Formula	Space group	Functional	Result	experiment
ScZrZn4	F-43m, #216	DFT (r2SCAN)	states at the Fermi level 0.57 per eV per atom	-
Sr3CaPt2	C2/m	DFT (r2SCAN)	bulk modulus 28 GPa	-
TmAgSi	P-62m, #189	DFT (r2SCAN)	volume 19.2 Å³ per atom	-
Ca3Ga5	Cmcm, #63	HSE06+SOC	undoped Seebeck coefficient (a, 300 K) 3 μV/K; undoped Seebeck coefficient (a, 900 K) 13 μV/K; undoped Seebeck coefficient (b, 900 K) 11 μV/K	-
FrMgP	P4/nmm	r2SCAN+rVV10 shifted to the HSE06 gap	calculated onset above band gap 0.06 eV; onset of direct absorption at 10 per μm 2.72 eV; direct absorption at 589 nm 2.1 per μm; efficiency of an ideal solar cell 0.5 μm thick by direct absorption 22.4 %	-
Ga	Immm	the learned potential PET-MAD, at its own relaxed structure and not DFT's	volume in a learned potential, at its own relaxed structure 19.97 Å³ per atom; formation energy in a learned potential, at its own relaxed structures 0.015 eV per atom; energy above rivals in a learned potential, at its own relaxed structures 15 meV per atom	Ga (Cmcm): volume 18.63 Å³/atom (220 K, diffraction)
AsSI	C2/m, #12	GLLB-SC	hole mass (harmonic mean over directions) 0.548 m_e	-
ordered Sn0.2Ge0.2Si0.6	R3m, #160	DFT (r2SCAN)	lowest optical phonon at the zone centre (negative if imaginary) 51.82 cm⁻¹; mean lattice thermal conductivity at 300 K 37.41 W/(m K); lattice thermal conductivity across the c axis at 300 K 44.80 W/(m K); mean lattice thermal conductivity at 300 K with a single isotope of each element 42.72 W/(m K)	-